Computed values

## Mo2Sb2O11 in R-3m
HSE06 results
calculated least direct gap: 3.85 eV
calculated band gap with spin-orbit coupling: 3.86 eV
calculated least direct gap with spin-orbit coupling: 3.86 eV

## hexagonal tungsten carbide
OFR2 results
volume: 10 Å³ per atom
lab value: volume 10.38 Å³/atom (300 K, diffraction)